r2SCAN run on tetragonal RuZn (No. 129) finished: volume = 13.5 Å³/atom
PBEsol run on θ-Al2Cu finished: volume = 14.4 Å³/atom; vs experiment: volume = 14.96 Å³/atom (diffraction)
r2SCAN run on Cr2AlB2 MAB phase finished: volume = 9.4 Å³/atom
PBEsol run on In3Ga2P2Sb3 (C2), -0.8% biaxial strain in the (010) plane finished: volume = 27.9 Å³/atom
r2SCAN+rVV10 run on rhombohedral tantalum disulfide (No. 166) finished: volume = 19.7 Å³/atom; vs experiment: TaS2 (Fmm2): volume = 35.06 Å³/atom (diffraction)
r2SCAN run on trigonal CaMg8B12O3 (No. 156) finished: volume = 9.9 Å³/atom
PET-OMAD-S (machine-learned potential) run on monoclinic In5GaAl2N2P6 (No. 8) finished: volume = 20.8 Å³/atom
r2SCAN+rVV10 run on rhombohedral TiRh3Bi12 (No. 148) finished: volume = 29.0 Å³/atom
r2SCAN+U run on monoclinic AgCu2SnF8 (No. 12) finished: volume = 14.1 Å³/atom
r2SCAN run on Ba2PbAmO6 (P-1) finished: volume = 16.2 Å³/atom
PET-MAD-S 1.6 (machine-learned potential) run on monoclinic KAg3ClF5 (No. 6) finished: volume = 18.0 Å³/atom
r2SCAN run on tetragonal Hf2FePtBi2 (No. 122) finished: volume = 21.1 Å³/atom